First-principles data

Calculations on Ru5Ga4Ge (P4/mmm) with r2SCAN yield an optical reflectivity R at 450 nm of 46 %, an optical reflectivity R at 550 nm of 36 %, an optical reflectivity R at 633 nm of 28 % and an optical reflectivity R at 650 nm of 30 %.

With PBEsol, we obtain for CaCu2Sn2 (C2/m) (remark: without LO-TO splitting) a top zone-centre optical mode of 222 1/cm.

Calculations on W3MoSe4S4 (P-6m2) with HSE06 yield a calculated minimum direct energy gap of 0.90 eV, a calculated E_gap with SO coupling of 0.60 eV and a calculated minimum vertical band gap in the presence of SOC of 0.60 eV.

Calculations on Cs4US4 (I-42m) with r²SCAN+rVV10 yield a VB effective density of states at room temperature of 1.2e+21 cm⁻³, a VB1–VB2 splitting in the spin channel of the VBM of 0.00 eV and a ΔE to VB top of opposite spin of 1.06 eV.

Calculations on CuPtTeO6 (C2/c) with HSE06 yield a largest sphere-integrated Cu moment magnitude of 0.80 Bohr magnetons.

Calculations on C8H5NO3 (P21/c) with r²SCAN+rVV10 yield an average atomic basin volume of carbon from Bader analysis of 9.8 Å^3, an average atomic basin volume of hydrogen from Bader analysis of 6.2 Å^3, an average atomic basin volume of oxygen from Bader analysis of 14.8 Å^3 and an average atomic basin volume of nitrogen from Bader analysis of 15.1 Å^3.

Calculations on K2SBr6 (Fm-3m) with PBEsol yield a formation enthalpy of -0.97 eV/atom.

With r²SCAN+U, we obtain for MnTiWO6 (P-31c) a m_e* of 4.10 m_0.

In the lab, bulk Fe2AlB2 (Cmmm) shows a band gap of 0 eV (metallic, no gap). With PBEsol+DMFT, we obtain for the Fe2AlB2 (101) surface (P4/mbm) (film thickness 8.8 Å) a calculated E_gap of 0.00 eV.

Calculations on IrCuZn (C2/m) with r2SCAN yield a DOS at E_F with SOC of 0.38 per eV per atom and a SOC-corrected cohesive energy of 3.98 eV/atom.

When unstrained BaMgC2O6 (norsethite, R32) is measured, the refractive index is 1.517 (single crystal, at 589 nm, along c, natural). Calculations on BaMgC2O6 (R-3) (lattice parameters set to SrMgC2O6 values) with PBEsol yield a minimum optical phonon frequency ω_min at the Γ point (imaginary modes negative) of -40.82 1/cm, an average high-frequency dielectric constant of 2.919, a long-wavelength refractive index n_∞ averaged over polarisation directions of 1.708 and an extraordinary minus ordinary refractive index of -0.193.

Calculations on Cu3PS4 (I-42m) with PBEsol yield a C13 of 80.14 GPa, a C33 of 123.5 GPa, a C44 of 51.49 GPa, a Poisson's ratio (Hill) of 0.326, an isotropic aggregate V_P of 5.778 km s⁻¹ and a transverse acoustic velocity v_T in polycrystalline form of 2.939 km s⁻¹.

Calculations on the (110) surface of Ta2MoO6 (C2/m) (ending in O over O and Ta, from the bulk band edges) with r2SCAN yield a surface ionization potential of 4.56 eV.

With r2SCAN, we obtain for Mo2GaC MAX phase (P63/mmc) a DOS near E_F (about ±0.2 eV) of 0.537 states/eV per atom.

With r²SCANh, we obtain for scheelite-type sodium rhenate(VII) (remark: without LO-TO splitting) a top zone-centre optical mode of 1013 1/cm.

Calculations on NaPuO2(CO3) (P6_3/mmc) with r2SCAN yield a Pu-projected spin moment magnitude from a calculation with spin-orbit coupling of 2.32 Bohr magnetons.

With PBEsol, we obtain for CdHgZn2S4 (R3m) (-1.5% uniaxial deformation along [11-20]) (remark: without LO-TO splitting) a top zone-centre optical mode of 333 1/cm.

With r2SCAN, we obtain for β-YbDS a magnetization M of 0.00 μB/atom.

Calculations on Rb4PdAs2S8 (P-1) with r²SCAN+rVV10 yield a shear modulus of 7.1 GPa, a Young's modulus of elasticity of 18.5 GPa, a Poisson's ratio of 0.31, a theoretical density of 3.35 g/cm3, a bulk modulus under hydrostatic loading of 14.5 GPa and an A^U of 4.1.

With DD-RSH-CAM, we obtain for B6P (R-3m) (on the r2SCAN structure) a calculated minimum direct energy gap of 3.62 eV.

Calculations on NaAlSnPbO6 (R3) with WC yield a m_e* of 0.26 m_0.

With PET-OMat-S (machine-learned potential), we obtain for Ti2Ni7 (Fmmm) a cell volume per atom of 11.9 Å3/atom.

Calculations on Zr6AlTe2 (P-62m) with r2SCAN yield a dω_max/dP of 4.0 cm-1/GPa, a Grüneisen parameter γ_i of the highest-wavenumber mode of 1.07, a minimum mode Grüneisen parameter for frequencies at or above 50 cm-1 of 1.01 and a bulk modulus of 113 GPa.

Calculations on Fe4Pd3Pt2 (Imm2) with PBEsol+DMFT yield a largest persistent d-electron local moment in the paramagnet of 2.782 Bohr magnetons and an instantaneous d-shell moment (maximum over sites) of 2.938 Bohr magnetons.